Calculated properties

At the r2SCAN+rVV10 level, InTe(100) (Fm-3m) on AlN(10-10) (P6_3mc) (remark: this method failed a lab check: work of separation) shows an interface separation energy of 0.883 J/m2. At the r2SCAN level, CuGa7 [Fm-3m] (using the AgGa7 cell parameters) shows a lowest Γ-point phonon frequency excluding acoustic modes (imaginary reported as negative) of -47.34 cm⁻¹. According to r2SCAN, SrGa2S4 [Fddd] (at 300 K) has a cutoff frequency for 50% of the phonon heat transport in 100 nm grains of 47 cm⁻¹ and a cutoff frequency for 90% of the phonon heat transport in 100 nm grains of 111 cm⁻¹. According to r2SCAN, Si5Ta4V2 [Ibam] has a 450 nm reflectance of 49 %, a 550 nm reflectance of 48 %, a 633 nm reflectance of 51 % and a 650 nm reflectance of 52 %. According to r2SCAN+rVV10, F2O6S2Sn [P2_1/c] has a vibrational contribution to the free energy at 50 K of 86 meV atom⁻¹, a vibrational contribution to the free energy at 100 K of 83 meV atom⁻¹, a vibrational contribution to the free energy at 200 K of 70 meV atom⁻¹, a vibrational contribution to the free energy at 298 K of 49 meV atom⁻¹, a vibrational contribution to the free energy at 600 K of -45 meV atom⁻¹ and a vibrational contribution to the free energy at 1000 K of -222 meV atom⁻¹. At the HSE06+SOC level, conduction-band electrons in ε-bismuth trioxide shows a maximum power factor per unit relaxation time (PF/τ) for Seebeck magnitudes ≥ 100 μV/K at 300 K of 3.6 ×10¹⁰ W/(m K² s). At the r2SCAN+D3(BJ) level, HfPtSe6Zr [P3m1] (strained +2.25% in shear between [11-20] and [1-100]) shows a lowest Γ-point phonon frequency excluding acoustic modes (imaginary reported as negative) of 19.32 cm⁻¹. At the band alignment in G0W0 (on r2SCAN's bands) level, the (110) surface of chalcopyrite BeSnAs2 [I-42d] shows a surface quasiparticle ionisation energy (IE) from G_0W_0 of 5.75 eV, a surface EA (G0W0) of 4.33 eV, a G0W0 valence band offset (hole barrier) from InP at the most stable surface of -0.24 eV, a lower of the electron and hole barriers from InP (G0W0) of -0.24 eV and a ΔEc relative to InP (G0W0, most stable surface) of 0.21 eV. At the r2SCAN level, Hf3Mn2In3 [P-62m] shows a n(In 5p) per atom summed over filled states of 2.3 and an occupied In 5p band centre relative to EF of -3.07 eV. At the r2SCAN level, AuBa6PdPt2 [R3] shows a compression modulus of 25 GPa. According to r2SCAN+rVV10, La2O3/TiO2-doped ZrO2 glass (11.7 mol% La2O3 and 6.7 mol% TiO2) (remark: a learned potential made the glass) has a density ρ of 5.53 g/cm^3. According to r2SCAN, an isolated Cu solute atom in Bi2F2OSr2Ti2 [I4/mmm] (remark: it replaces O; with a chemical potential of -5.67 eV for the replaced atom) has a solution energy relative to the elemental solute of 0.08 eV. According to r2SCAN, Sr3PbS4 [Pm-3m] has a me* of 0.20 m₀. At the r2SCAN+rVV10 level, Zr3GeO8(103) (I-42m) on Co(10-11) (P6_3/mmc) (remark: an idealized interface; this method failed its lab check) shows a frozen-ion inverse interfacial capacitance of -0.3 m²/F and an interface contribution to EOT (frozen ions) of -0.1 Å. According to PBEsol, Ru15SbTi16 (311) [Fm-3m] has a γ_surf of 2.8 J/m2. At the r2SCAN level, NbTaTi3 [C2/m] shows a principal EFG component Vzz at the Ta site of 2.23 ×10²¹ V/m², an EFG asymmetry parameter η at the Ta site of 0.09, a Ta NQCC (absolute value) of 171 MHz, a highest-frequency Ta NQR line of 36.6 MHz, a principal EFG component Vzz at the Nb site of 4.87 ×10²¹ V/m² and an EFG asymmetry parameter η at the Nb site of 0.46. At the r2SCAN level, pentacopper silicide (Cu5Si) [Amm2] shows a 450 nm reflectance of 62 %, a 550 nm reflectance of 69 %, a 633 nm reflectance of 71 % and a 650 nm reflectance of 72 %. At the r2SCAN+rVV10 level, F5O2Pb [P-1] shows a principal EFG component Vzz at the Pb site of 31.2 ×10²¹ V/m², an EFG asymmetry parameter η at the Pb site of 0.35, a principal EFG component Vzz at the O site of -16.1 ×10²¹ V/m², an EFG asymmetry parameter η at the O site of 0.29, an O NQCC (absolute value) of 9.97 MHz and a highest-frequency O NQR line of 2.94 MHz. At the r2SCAN level, InPPt5 [P4/mmm] shows a density ρ of 16.88 g/cm^3, an energy relative to competing phases of -26 meV atom⁻¹, a cohesive energy (E_coh) of 5.39 eV per atom and a density of states at the Fermi energy of 0.18 per eV per atom. According to r2SCAN, AuNi3Sb8 [R-3] (remark: metallic, and in good metals electrons carry most of the heat) has a bulk modulus divided by modulus of rigidity of 1.83, a longitudinal speed of sound of 4.32 km/s, a speed of sound (transverse waves) of 2.43 km/s, a mean acoustic wave velocity of 2.70 km/s, a Debye characteristic temperature of 289 K and a minimum lattice contribution to the thermal conductivity of 0.66 W/(m·K). At the LDA level, GaIn2N5Sc2 [C2/m] (remark: doubtful: it includes the strain energy of another functional's geometry) shows an E_f of -1.0 eV per atom. According to r2SCAN, Ge6Mn6Zr (10-11) [P6/mmm] (2 Ge termination above 3 Mn) has an electron work function of 4.6 eV. In the lab, C6H4S4 (P21/c) at ambient pressure shows a volume of 13.96 Å³/atom (150 K, diffraction). According to r2SCAN+D3(BJ)-ATM, C6H4S4 [P2_1/c] (at 3 GPa) has a cell volume per atom of 12 Å³/atom. At the r2SCAN+rVV10 level, Cu3Sn(001) (Pmmn) on ThCl4(101) (I4_1/amd) shows a smallest cross-interface atomic separation of 2.46 Å and an interface dipole Δ of -0.643 eV. According to r2SCAN+rVV10, CsDyMnS3 [Cmcm] (remark: 4f levels left out) has an E_above_hull of 0.0 meV atom⁻¹, a density ρ of 4.56 g/cm^3 and a non-4f contribution to the total magnetic moment of 0.00 μB per formula unit. At the HSE06+SOC level, holes in Ca2In2O5 [Ima2] shows a maximum PF/τ at 300 K of 8.5 ×10¹⁰ W/(m K² s), a maximum PF/τ at 600 K of 16 ×10¹⁰ W/(m K² s) and a maximum PF/τ at 900 K of 22 ×10¹⁰ W/(m K² s). According to r2SCAN, a neutral O interstitial in Ga6N2PAs3 [P1] (24-atom cell) has a density of states N(E) averaged over approximately EF ± 0.4 eV of 0.051 states/eV per atom. According to r2SCAN, InIrRhZr [I-4m2] has a 450 nm reflectance of 47 %, a 550 nm reflectance of 50 %, a 633 nm reflectance of 49 % and a 650 nm reflectance of 50 %. Experiment gives MnB4 (C2/m) a volume of 7.33 Å³/atom (diffraction). At the PBEsol level, manganese tetraboride (MnB4) [Immm] shows a cell volume per atom of 7 Å³/atom. At the r2SCAN+rVV10 with HSE06 band edges level, an O atom occupying a P lattice site in ordered InAs0.75P0.25 [Pmm2] (defect formation energy minimized over growth conditions) shows an E_f(q = +1, EF = E_VBM) of 1.21 eV, an E_f(q = 0, EF = E_VBM) of 1.84 eV and an E_f(q = -1, EF = E_VBM) of 2.96 eV. At the r2SCAN+U+rVV10 level, Ti3TeCl7 [P3m1] shows a me* in the ab plane of 3.9 m₀ and an effective electron mass in the c direction of 30 m₀. At the r2SCAN with HSE06 band edges level, the Fe interstitial in CN4Si2 [Aea2] (assuming phase equilibrium with the bulk decomposition products) shows an E_f(q = -3, EF = E_VBM) of 16.66 eV and an E_f(q = -4, EF = E_VBM) of 23.42 eV.